{"compound": "Co3 Hf2 Si4", "space_group": "Cmce, No. 64", "method": "r²SCAN", "absorption cross section per unit volume of a small sphere in water from 400 to 700 nm [μm²/μm³]": 13, "absorption cross section per unit volume of a small sphere in water from 700 to 1350 nm [μm²/μm³]": 5.2}
{"compound": "Ag6CuSe4", "space_group": "I-42m", "method": "r²SCAN", "PDOS(EF) of silver 4d orbitals per eV per atom of Ag": 0.12, "PDOS(EF) of copper 3d orbitals per eV per atom of Cu": 0.24, "PDOS(EF) of selenium 4p orbitals per eV per atom of Se": 0.55}
{"compound": "Br5 Li1 Pu1 Rb1", "space_group": "C2/c, No. 15", "method": "r2SCAN+rVV10", "local magnetic moment on Pu [μ_B]": 4.80}
{"compound": "V2O5", "space_group": "Pnma", "system": "interstitial V", "method": "r2SCAN+rVV10 with HSE06 band edges", "remark": "further charges may be stable", "ε(5+/4+) − Ev [eV]": 1.76, "Ec − ε(5+/4+) [eV]": 1.80, "ε(2+/1+) − Ev [eV]": 2.90, "Ec − ε(2+/1+) [eV]": 0.66}
{"compound": "Al1 In4 N2 Sb3", "space_group": "R3m, No. 160", "method": "PBEsol", "volume [A^3/atom]": 25}
{"compound": "C8H14CdCl2N6O2", "space_group": "P-1", "method": "r2SCAN with spin–orbit coupling", "electronic band gap at the r2SCAN+SOC level [eV]": 4.36}
{"compound": "Hf1 Pt1 Si1", "space_group": "Pnma, No. 62", "expt.": "volume = 15.91 Å³/atom (diffraction)", "method": "r²SCAN", "volume [A^3/atom]": 16}
{"compound": "In1 Se4 Zr2", "space_group": "P2/m, No. 10", "method": "r²SCAN", "bulk modulus [GPa]": 32}
{"compound": "Au1 Cs5 I4", "space_group": "I4/m, No. 87", "method": "r2SCAN+rVV10 shifted to the HSE06 gap", "long-wavelength refractive index": 1.78, "ε∞": 3.16, "optical constant n at 589 nm": 1.84, "long-wavelength refractive-index anisotropy": 0.001, "birefringence Δn at 589 nm": 0.004, "Abbe value": 17}
{"compound": "Cl8 Cs1 Pa1 Rb2", "space_group": "P2/m, No. 10", "method": "r2SCAN+rVV10", "ΔE_hull [meV atom⁻¹]": 95, "cohesive energy [eV/atom]": 3.86, "crystallographic density Dx [g cm⁻³]": 3.23, "ΔHf (incl. SOC) [eV/atom]": -2.219}
{"compound": "amorphous La-Mg-O (cation ratio La:Mg = 75:25)", "method": "r2SCAN+rVV10", "remark": "a learned potential made the glass", "minimum thermal conductivity at 300 K (Cahill-Pohl model) [W/m-K]": 0.73, "glass-limit thermal conductivity from Cahill's formula for T ≫ ΘD [W/m-K]": 0.80, "compressional wave velocity [km s⁻¹]": 4.57, "transverse sound velocity [km s⁻¹]": 2.31}
{"compound": "Al1 N1 Sc2", "space_group": "P6_3/mmc, No. 194", "method": "r²SCAN", "Im ε_inter at ħω = 0.5 eV": 31, "Im ε_inter at ħω = 0.75 eV": 36, "Im ε_inter at ħω = 1 eV": 13, "Im ε_inter at ħω = 1.25 eV": 12, "Im ε_inter at ħω = 1.5 eV": 12, "Im ε_inter at ħω = 2 eV": 10}
{"compound": "alpha-SnO", "space_group": "P4/nmm, No. 129", "system": "point defect Na_Sn", "method": "HSE06", "remark": "shallow levels aren't counted", "only stable charge state [e]": -1}
{"compound": "Ce1 Li1 O2", "space_group": "P2_1/c, No. 14", "method": "r2SCAN+U", "bulk modulus [GPa]": 110}
{"compound": "amorphous Al2O3", "system": "point defect Ca_Al, mean over sites", "method": "HSE06", "remark": "this method missed its lab check; a learned potential made the glass; only 2 of 6 sites gave a value", "vertical defect level above Ev, charge state 0 to -1 [eV]": 3.58, "Ec − E_vert(0→-1) [eV]": 2.01}
{"compound": "K1 Na1 O6 Os1 Ru1", "space_group": "P6_3mc, No. 186", "method": "r2SCAN+rVV10", "bulk modulus [GPa]": 106}